Q: What does DFT-HSE06 give for triclinic calcium lanthanum neptunium nitride (Ca2La3NpN6) in P-1?
A: The computed band gap is 1.07 eV.

Experimentally, NaInO2 (R-3m) has a band gap of 3.85 eV (powder, diffuse reflectance).
Task: estimate the LC-ωPBE result for rhombohedral sodium indate (NaInO2) in R-3m (r2SCAN-optimized structure).
Answer: computed band gap 8.91 eV

Task: estimate the DFT-PBEsol result for the (111) surface plane of cubic Rh3Ni intermetallic in Pm-3m (d_slab = 8.6 Å).
Answer: computed band gap 0.00 eV

Q: What does DFT-HSE06 give for triclinic niobium oxide (Nb5O9) in P-1?
A: The computed band gap is 0.00 eV.